DFT results

NaGdTe4 (P4/nbm, no. 125) by r2SCAN+rVV10 -> calculated smallest direct gap 0.54 eV, calculated fundamental gap including spin–orbit effects 0.33 eV
Cs2MoBr2F4 (I4/mmm, no. 139) by HSE06 -> calculated smallest direct gap 2.50 eV
cubic CsPbCl3 (Pm-3m) by optB88-vdW -> calculated smallest direct gap 2.11 eV
ordered Mg0.375Zn0.625O (Pmn21, no. 31) by HSE06 -> calculated smallest direct gap 2.86 eV, volumetric mass density 4.57 g/cm³, energy relative to competing phases 41 meV atom⁻¹
C19H13N5O2 (Cc, no. 9) by HSE06 -> calculated smallest direct gap 4.54 eV, calculated fundamental gap including spin–orbit effects 4.54 eV
ErWO4Br (P-1) by HSE06 (remark: 4f levels left out) -> calculated smallest direct gap 3.94 eV, calculated fundamental gap including spin–orbit effects 3.62 eV, calculated direct gap E_g,dir with spin-orbit coupling included 3.86 eV
Ca2CoVO6 (P21/m, no. 11) by HSE06 -> calculated smallest direct gap 2.76 eV
C4HN7O3 (P21/c, no. 14) by HSE06 -> calculated smallest direct gap 3.41 eV, calculated fundamental gap including spin–orbit effects 3.25 eV
MgNi2O4 (Pbcm, no. 57) by HSE06 -> calculated smallest direct gap 1.63 eV
LiEuPSe4 (Ama2, no. 40) by r2SCAN+D4 -> calculated smallest direct gap 0.13 eV [experimental value: optical gap 2.0 eV (at an unstated temperature)]
SrGa2O3Cl2 (P-3, no. 147) by r2SCANh -> calculated smallest direct gap 4.21 eV, calculated fundamental gap including spin–orbit effects 3.92 eV, volumetric mass density 4.35 g/cm³, energy relative to competing phases 47 meV atom⁻¹
Sm3Sb5O12 (I-43m) by HSE06 (remark: 4f levels left out) -> calculated smallest direct gap 4.26 eV, calculated fundamental gap including spin–orbit effects 4.25 eV, calculated direct gap E_g,dir with spin-orbit coupling included 4.25 eV
Sr3Sn2O7 (Cmcm, no. 63) by HSE06 -> calculated smallest direct gap 4.22 eV, calculated fundamental gap including spin–orbit effects 4.10 eV, calculated direct gap E_g,dir with spin-orbit coupling included 4.22 eV
CsGdSe4 (P4/nbm) by r2SCAN+rVV10 -> calculated smallest direct gap 1.55 eV
LaCuS3 (P21, no. 4) by HSE06 -> calculated smallest direct gap 2.31 eV, calculated fundamental gap including spin–orbit effects 2.19 eV
MgMn5Cr(PO4)6 (P1) by r2SCAN+U -> calculated smallest direct gap 1.13 eV